crystal & symmetry & measured & theory & remark & result \\
\hline
PbMn$_{3}$(PO$_{4}$)$_{3}$ & Imma & - & r2SCAN+U & - & Néel point 41 K; mean-field transition temperature T$_{MF}$ 77 K; Weiss constant θ 46 K; energy span of the magnon dispersion 18 meV; maximum magnon velocity 0.86 km s⁻¹; minimum spin-wave velocity 0.43 km s⁻¹ \\
Cr1 Ge1 O6 Ti1 & P4$_2$nm & - & r2SCAN+U & - & Néel point 23 K; mean-field transition temperature T$_{MF}$ 29 K; Weiss constant θ 8.5 K; energy span of the magnon dispersion 12 meV; maximum magnon velocity 2.4 km s⁻¹; minimum spin-wave velocity 1.9 km s⁻¹ \\
Na$_{3}$Cd$_{2}$IrO$_{6}$ (sodium cadmium iridium oxide) & C2/m & - & DFT (r2SCAN) & - & Néel point 174 K; mean-field transition temperature T$_{MF}$ 268 K; Weiss constant θ 226 K; energy span of the magnon dispersion 124 meV; maximum magnon velocity 13 km s⁻¹; minimum spin-wave velocity 4.4 km s⁻¹ \\
CrMn intermetallic & Imma & - & DFT (r2SCAN) & - & Néel point 2030 K; mean-field transition temperature T$_{MF}$ 2830 K; Weiss constant θ -4480 K; energy span of the magnon dispersion 621 meV; maximum magnon velocity 100 km s⁻¹ \\
BaLaFeTiO$_{6}$ & F-43m & - & r2SCAN+U & - & Néel point 50 K; mean-field transition temperature T$_{MF}$ 68 K; Weiss constant θ -89 K; energy span of the magnon dispersion 8.1 meV; maximum magnon velocity 5.7 km s⁻¹ \\
BiMnO(PO4) & P21/c & - & r2SCAN+U & - & Néel point 7.1 K; mean-field transition temperature T$_{MF}$ 11 K; Weiss constant θ -7.7 K; energy span of the magnon dispersion 1.5 meV; maximum magnon velocity 0.76 km s⁻¹; minimum spin-wave velocity 0.28 km s⁻¹ \\
ScFeAl$_{4}$ intermetallic & Pmma & - & DFT (r2SCAN) & The state that began with all its spins parallel has moments of quite other sizes, and lies 18 meV per spin above this order in r2SCAN, which is far less than in the model. So its spins don't follow the model, and none of these values can be relied on & Néel point 341 K; mean-field transition temperature T$_{MF}$ 421 K; energy span of the magnon dispersion 357 meV; maximum magnon velocity 130 km s⁻¹ \\
Ca2 Mn1 O6 W1 & R3 & Ca2 Mn1 O6 W1 (B-site ordered perovskite, P21/c): Néel temperature = 16 K & r2SCAN+U & - & Néel point 5.5 K; mean-field transition temperature T$_{MF}$ 10 K; Weiss constant θ -34 K; energy span of the magnon dispersion 2.3 meV; maximum magnon velocity 1.6 km s⁻¹; minimum spin-wave velocity 0.52 km s⁻¹ \\
β-CsCoO$_{2}$ & - & Néel temperature = 423.7 K (by muon-spin relaxation) & DFT (r2SCAN) & - & Néel point 379 K; mean-field transition temperature T$_{MF}$ 1120 K; Weiss constant θ -810 K; energy span of the magnon dispersion 186 meV; maximum magnon velocity 66 km s⁻¹ \\
Na$_{2}$MnF$_{4}$ (sodium manganese fluoride) & Pbam & - & r2SCAN+U & - & Néel point 3.2 K; mean-field transition temperature T$_{MF}$ 11 K; Weiss constant θ 9.8 K; energy span of the magnon dispersion 2.2 meV; maximum magnon velocity 0.12 km s⁻¹; minimum spin-wave velocity 0.02 km s⁻¹ \\
Li$_{2}$MnSiO$_{4}$ & Pmn2$_{1}$ & Néel temperature = 12 K (from the magnetic susceptibility, on a powder) & r2SCAN+U & - & Néel point 7.4 K; mean-field transition temperature T$_{MF}$ 16 K; Weiss constant θ -24 K; energy span of the magnon dispersion 2.0 meV; maximum magnon velocity 1.3 km s⁻¹ \\
RbRu$_{2}$(P$_{2}$O$_{7}$)$_{2}$ & P-1 & - & DFT (r2SCAN) & - & Néel point 32 K; mean-field transition temperature T$_{MF}$ 57 K; Weiss constant θ 10 K; energy span of the magnon dispersion 32 meV; maximum magnon velocity 6.7 km s⁻¹; minimum spin-wave velocity 1.1 km s⁻¹ \\
Rb$_{2}$NiCo$_{2}$S$_{4}$ (rubidium nickel cobalt sulfide) & Fmmm & - & DFT (r2SCAN) & - & Néel point 38 K; mean-field transition temperature T$_{MF}$ 165 K; Weiss constant θ 148 K; energy span of the magnon dispersion 150 meV; maximum magnon velocity 9.5 km s⁻¹ \\
CaCoO$_{3}$ (calcium cobalt oxide) & P2$_{1}$/m & CaCoO3 (orthorhombic perovskite, Pnma): Néel temperature = 95 K & r2SCAN+U & - & Néel point 12 K; mean-field transition temperature T$_{MF}$ 26 K; Weiss constant θ -21 K; energy span of the magnon dispersion 17 meV; maximum magnon velocity 5.4 km s⁻¹ \\
Na$_{2}$ScMoO$_{4}$ (sodium scandium molybdenum oxide) & P2/m & - & DFT (r2SCAN) & - & Néel point 147 K; mean-field transition temperature T$_{MF}$ 570 K; Weiss constant θ -514 K; energy span of the magnon dispersion 112 meV; maximum magnon velocity 54 km s⁻¹ \\
ScHfAl$_{2}$ intermetallic & Cmmm & - & DFT (r2SCAN) & - & Néel point 149 K; mean-field transition temperature T$_{MF}$ 210 K; Weiss constant θ 113 K; energy span of the magnon dispersion 345 meV \\
MgFe2Br8 & C2/m & - & r2SCAN+U+rVV10 & Some of its fitted couplings may be false, so none of these values can be relied on & Néel point 27 K; mean-field transition temperature T$_{MF}$ 47 K; Weiss constant θ -73 K \\
CaRhRuO6 & P-31c & - & DFT (r2SCAN) & - & Néel point 252 K; mean-field transition temperature T$_{MF}$ 465 K; Weiss constant θ -431 K; maximum magnon velocity 23 km s⁻¹; minimum spin-wave velocity 5.3 km s⁻¹ \\
K$_{3}$FeO$_{2}$ (potassium iron oxide) & P4$_{1}$2$_{1}$2 & - & DFT (r2SCAN) & - & Néel point 9.8 K; mean-field transition temperature T$_{MF}$ 15 K; Weiss constant θ -28 K; energy span of the magnon dispersion 3.1 meV; maximum magnon velocity 1.3 km s⁻¹ \\
CuCd$_{2}$(PO$_{4}$)$_{2}$ & P-1 & - & r2SCAN+U & - & Néel point 2.8 K; mean-field transition temperature T$_{MF}$ 5.8 K; Weiss constant θ 2.9 K; energy span of the magnon dispersion 5.3 meV; maximum magnon velocity 0.98 km s⁻¹; minimum spin-wave velocity 0.15 km s⁻¹ \\
CaMgCo$_{2}$F$_{8}$ (calcium magnesium cobalt fluoride) & Cmmm & - & r2SCAN+U & - & Néel point 3.4 K; mean-field transition temperature T$_{MF}$ 14 K; Weiss constant θ -8.7 K \\
Fr$_{2}$Gd$_{6}$N$_{2}$Te$_{7}$ & C2/m & - & r2SCAN+rVV10 & - & Néel point 5.1 K; mean-field transition temperature T$_{MF}$ 8.9 K; Weiss constant θ -7.8 K; energy span of the magnon dispersion 0.95 meV; maximum magnon velocity 0.23 km s⁻¹; minimum spin-wave velocity 0.16 km s⁻¹ \\
La$_{2}$CuTiO$_{6}$ (lanthanum copper titanium oxide) & P2$_{1}$/c & - & r2SCAN+U & - & Néel point 9.1 K; mean-field transition temperature T$_{MF}$ 17 K; Weiss constant θ -15 K; energy span of the magnon dispersion 9.3 meV; maximum magnon velocity 8.8 km s⁻¹; minimum spin-wave velocity 2.4 km s⁻¹ \\
Ba$_{2}$Mn$_{3}$O$_{8}$ (barium manganese oxide) & C2/m & - & r2SCAN+U & - & Néel point 19 K; mean-field transition temperature T$_{MF}$ 44 K; Weiss constant θ -16 K; energy span of the magnon dispersion 11 meV; maximum magnon velocity 2.7 km s⁻¹ \\
V$_{4}$O$_{5}$F$_{7}$ & P1 & - & r2SCAN+U & - & Néel point 33 K; mean-field transition temperature T$_{MF}$ 199 K; Weiss constant θ 168 K; energy span of the magnon dispersion 215 meV; maximum magnon velocity 5.1 km s⁻¹ \\